1. SrHg2Al2 [I4/mmm]: DFT (r2SCAN) average volume per atom 23.4 Å^3/atom
2. cubic Li4RuH6 [Im-3m, No. 229]: r²SCAN+rVV10 average volume per atom 9.4 Å^3/atom
3. tetragonal KAu2Sn2 [I4/mmm, No. 139]: DFT (r2SCAN) average volume per atom 26.7 Å^3/atom
4. beta-CdUO4: r²SCAN+rVV10 average volume per atom 14.1 Å^3/atom [measured: volume = 14.09 Å³/atom (diffraction)]
5. monoclinic AgCuO2 [C2/m, No. 12]: SevenNet-l3i5 (machine-learned potential) average volume per atom 12.8 Å^3/atom [measured: AgCuO2 (R-3m): volume = 12.39 Å³/atom (diffraction)]
6. cubic Li2S: DFT (PBE) average volume per atom 15.5 Å^3/atom [measured: volume = 15.62 Å³/atom (diffraction)]
7. orthorhombic CsNaCl2 [Cmcm, No. 63]: PET-OMat-S (machine-learned potential) average volume per atom 32.4 Å^3/atom
8. Mg3Ag [Pm-3m]: DFT (r2SCAN) average volume per atom 19.8 Å^3/atom
9. fluorite-type LaH2 [Fm-3m], -1% biaxial strain in the (001) plane: DFT (PBE) average volume per atom 15.0 Å^3/atom [measured: unstrained LaH2 (Fm-3m): volume = 15.17 Å³/atom (diffraction)]
10. cubic Cs2SbBr6 [Fm-3m, No. 225]: HSEsol average volume per atom 35.0 Å^3/atom
11. tetragonal KPt2Zn2B [P4/mmm, No. 123], no spin: DFT (r2SCAN) average volume per atom 17.6 Å^3/atom
12. cubic Li [Fm-3m, No. 225]: vdW-DF2 average volume per atom 19.2 Å^3/atom [measured: volume = 21.35 Å³/atom (diffraction)]